Calculated properties

Ba$_{2}$SiTe$_{4}$ in No. 11 was studied in r²SCAN+rVV10, where its mass density equals 5.20 g cm⁻³, its signed distance to the hull of all other phases (positive above) equals 3 meV per atom and its cohesive energy per atom equals 4.04 eV atom⁻¹. When it is measured, the density is 5.2 g/cm³ (monoclinic, calculated from lattice parameters, X-ray). the cesium scandium telluride CsScTe$_{3}$ in No. 14 (temperature: 300) was studied in Boltzmann equation in PET-MAD, on a structure that the potential relaxed and DFT didn't, where its average lattice thermal conductivity at 300 K from the Boltzmann transport equation with a machine-learned potential equals 0.60 W m⁻¹ K⁻¹, its largest principal value of the lattice thermal conductivity tensor at 300 K (machine learning interatomic potential, phonon BTE) equals 1.21 W m⁻¹ K⁻¹, its smallest principal value of the MLIP-based BTE lattice thermal conductivity tensor at 300 K equals 0.22 W m⁻¹ K⁻¹, its ratio of κ$_{L}$ along the most conductive direction to that along the least conductive at 300 K (Boltzmann transport, ML interatomic potential) equals 5.58, its Tr(κ$_{L}$)/3 of the isotope-pure crystal at 300 K from the phonon Boltzmann equation with an ML interatomic potential equals 0.60 W m⁻¹ K⁻¹ and its avg. phonon linewidth/frequency (300 K, BTE, ML potential) equals 3.6 %. Within r2SCAN, Nd2Ti2O5Se2 in Cmmm (remark: 4f levels left out) is found to have a calculated VBM–CBM gap of 0.77 eV. the tungsten iridium boride W$_{2}$IrB in No. 63 was studied in PBE, where its magnetic moment equals 0.00 μB per atom. Within PBE, the barium lutetium fluoride BaLuF$_{5}$ in No. 15 is found to have a mass density of 6.39 g cm⁻³, a signed distance to the hull of all other phases (positive above) of 1 meV per atom and a cohesive energy per atom of 5.68 eV atom⁻¹. NiNb2O6 in P42/mnm was studied in r²SCAN+U, where its formation energy per atom equals -2.62 eV atom⁻¹. NbHS2 in P63/mmc (temperature: 300, bands: hse06, carriers: holes, doping: 19) was studied in strained cells' levels (r²SCAN, without spin-orbit coupling), where its hole deformation potential Ξ$_{h}$ equals 1.4 eV. the sodium lithium magnesium chloride Na$_{3}$Li$_{4}$Mg$_{3}$Cl$_{13}$ in No. 173 was studied in r²SCAN, of the electrons alone, at long wavelengths, where its refractive index (RI) equals 1.536 and its Δn equals 0.006. Within HSE06, on the structure from r²SCAN, of the electrons alone, K$_{2}$SiF$_{6}$ (KSF) in No. 164 is found to have a n$_{HSE06}$ of 1.387 and a HSE06 birefringence of 0.010. In experiments on K2SiF6 (hieratite, Fm-3m), the refractive index is 1.34 (at 589 nm). Within r2SCAN, intermetallic AgCuIn$_{2}$ in No. 156 (remark: doubtful) is found to have a ⟨v$_{F}$⟩ of 9.822 10⁵ m/s. the cesium lanthanum cadmium telluride CsLaCdTe$_{3}$ in No. 63 was studied in r²SCAN, of the electrons alone, at long wavelengths, where its Δn equals 0.356 and its refractive index (RI) equals 2.418. the potassium lead palladium fluoride K$_{2}$PbPdF$_{6}$ in No. 225 was studied in r2SCAN, where its cell volume per atom equals 18.5 Å³ per atom. Within HSE06, thorutite (thorium titanate) is found to have a magnetic moment of 0.00 μB per atom. B2NAs in P-4m2 (at 6 GPa) was studied in PBEsol, where its calculated VBM–CBM gap equals 0.00 eV. Within MACE-MPA-0 (machine-learned potential), AlB2-type yttrium diboride (-2.4% biaxial strain in the (0001) plane) is found to have a cell volume per atom of 11.5 Å³ per atom. When unstrained YB2 (P6/mmm) is measured, the volume is 12.12 Å³/atom (diffraction). Within r²SCAN+U, the barium gadolinium tungsten oxide Ba$_{2}$GdWO$_{6}$ in No. 12 is found to have a mass density of 7.76 g cm⁻³. Within r²SCAN+rVV10, the lithium copper oxide LiCuO$_{2}$ in No. 14 is found to have a frequency of the lowest Γ-point optical mode of 148 cm-1 and a highest Γ-point phonon frequency including LO–TO splitting of 698 cm-1. SnS in P42/mmc was studied in revPBE, where its calculated VBM–CBM gap equals 0.00 eV. Measurements on SnS (alpha-SnS, orthorhombic Pnma) find a band gap of 1.05 eV. A sheet of TlGaSeTe in R3m (2 layers) was studied in PBE+D3(BJ), where its cleavage energy equals 0.35 J/m². Within r2SCAN, Li2PbSn in I4/mmm is found to have a mass density of 6.46 g cm⁻³, a signed distance to the hull of all other phases (positive above) of 21 meV per atom, a cohesive energy per atom of 2.61 eV atom⁻¹ and a Fermi-level density of states of 0.33 per eV per atom. A neutral gallium monovacancy (site 3 of 4) in tin gallium selenide SnGa$_{4}$Se$_{7}$ in No. 7 (24-atom cell) was studied in PBEsol, where its average nearest-neighbor outward relaxation at the defect site equals -0.167 Å and its largest displacement magnitude among host-lattice atoms equals 1.399 Å. LiScSe2 in I41/amd was studied in G0W0 from r²SCAN (with r²SCAN's spin-orbit coupling added), where its calculated G0W0+SOC direct band gap equals 2.21 eV and its calculated minimum direct gap minus fundamental gap from G0W0 with spin-orbit coupling equals 0.00 eV. Within HSE06, the lutetium titanium oxide Lu$_{2}$TiO$_{5}$ in No. 12 is found to have a calculated VBM–CBM gap of 4.57 eV. CaGa2 in R-3m was studied in PBEsol (remark: doubtful), where its lattice parameter c equals 17.73 Å.